Calculations on nickel diphosphide (NiP2) (space group Pnnm, #58) with r2SCAN yield a lowest optical phonon at the zone centre (negative if imaginary) of 174.4 cm⁻¹, a mean linear thermal expansion coefficient at 300 K of 7.297 10⁻⁶/K, a mean Grüneisen parameter at 300 K of 1.317, a heat capacity at constant pressure at 300 K of 63.00 J/(mol K) and an entropy at 298.15 K of 57.45 J/(mol K). Measurements on NiP2 (C2/c) find a standard entropy of 73.3 J/(mol K) (298 K). Measurements on NiP2 (cubic pyrite type, Pa-3) find a heat capacity of 66.96 J/(mol K) (ceramic, 303.64 K, calorimetry with 4He cooling). With PET-OMAD-S (machine-learned potential), we obtain for β-AuTi3 (space group Pm-3n, #223) a lowest optical phonon at the zone centre (negative if imaginary) of 106.0 cm⁻¹, a mean linear thermal expansion coefficient at 300 K of 10.24 10⁻⁶/K, a mean Grüneisen parameter at 300 K of 1.708, a heat capacity at constant pressure at 300 K of 95.08 J/(mol K) and an entropy at 298.15 K of 125.84 J/(mol K). Calculations on Te (space group P3121) (at 1 GPa) with PBEsol yield a lowest optical phonon at the zone centre (negative if imaginary) of 79.98 cm⁻¹, a mean linear thermal expansion coefficient at 300 K of 11.65 10⁻⁶/K, a thermal expansion coefficient across the c axis at 300 K of 15.16 10⁻⁶/K, a mean Grüneisen parameter at 300 K of 1.082, a heat capacity at constant pressure at 300 K of 24.78 J/(mol K) and an entropy at 298.15 K of 48.08 J/(mol K). In experiments on Te (A8, P3121) at ambient pressure, the linear thermal expansion coefficient is 27.2 10⁻⁶/K (in the basal plane). In experiments on Te (hexagonal, P3121) at ambient pressure, the linear thermal expansion coefficient is 16.8 10⁻⁶/K and the standard entropy is 11.88 cal/(mol K). In experiments on Te (trigonal, P3121) at ambient pressure, the Grüneisen parameter is 0.83 (298 K). In experiments on Te (γ-Se type, P3121) at ambient pressure, the heat capacity is 25.6 J/(mol K). With PET-OMAD-S (machine-learned potential), we obtain for BeCd2S2Se (space group I-4m2) a lowest optical phonon at the zone centre (negative if imaginary) of 36.52 cm⁻¹, a mean linear thermal expansion coefficient at 300 K of 5.450 10⁻⁶/K, a mean Grüneisen parameter at 300 K of 0.621, a heat capacity at constant pressure at 300 K of 134.76 J/(mol K) and an entropy at 298.15 K of 193.50 J/(mol K). With PET-OMAD-S (machine-learned potential), we obtain for cotunnite-type calcium fluoride (CaF2) a lowest optical phonon at the zone centre (negative if imaginary) of 83.58 cm⁻¹, a mean linear thermal expansion coefficient at 300 K of 20.35 10⁻⁶/K, a mean Grüneisen parameter at 300 K of 1.545, a heat capacity at constant pressure at 300 K of 67.68 J/(mol K) and an entropy at 298.15 K of 72.96 J/(mol K). Experiment gives CaF2 (Fm-3m) a linear thermal expansion coefficient of 18.9 10⁻⁶/K (300 K) and a heat capacity of 67.03 J/(mol K). Experiment gives CaF2 (fluorite, Fm-3m) a standard entropy of 68.87 J/(mol K) (298.15 K). Experiment gives CaF2 (phase not stated) a Grüneisen parameter of 1.83 (thermal Grüneisen parameter). Calculations on Ag2Au (space group Immm, #71) with r2SCAN yield a lowest optical phonon at the zone centre (negative if imaginary) of 75.35 cm⁻¹, a mean linear thermal expansion coefficient at 300 K of 18.24 10⁻⁶/K, a mean Grüneisen parameter at 300 K of 2.788, a heat capacity at constant pressure at 300 K of 77.13 J/(mol K) and an entropy at 298.15 K of 135.21 J/(mol K). Calculations on NaSbN2 (space group R-3m, #166) with PET-OMAD-S (machine-learned potential) yield a lowest optical phonon at the zone centre (negative if imaginary) of 135.7 cm⁻¹, a mean linear thermal expansion coefficient at 300 K of 10.63 10⁻⁶/K, a thermal expansion coefficient across the c axis at 300 K of 8.980 10⁻⁶/K, a thermal expansion coefficient along the c axis at 300 K of 13.94 10⁻⁶/K, a mean Grüneisen parameter at 300 K of 1.211 and a heat capacity at constant pressure at 300 K of 79.20 J/(mol K). With PBEsol, we obtain for Sn3SeTe2 (space group P-3m1, #164) a lowest optical phonon at the zone centre (negative if imaginary) of 32.84 cm⁻¹, a mean linear thermal expansion coefficient at 300 K of 19.55 10⁻⁶/K, a thermal expansion coefficient across the c axis at 300 K of 20.06 10⁻⁶/K, a thermal expansion coefficient along the c axis at 300 K of 18.53 10⁻⁶/K, a mean Grüneisen parameter at 300 K of 2.138 and a heat capacity at constant pressure at 300 K of 153.00 J/(mol K).